Gadolinium (Gd)'s first electron affinity is 0.21 eV.

The element terbium (Tb) has a first electron affinity of 0.13 eV.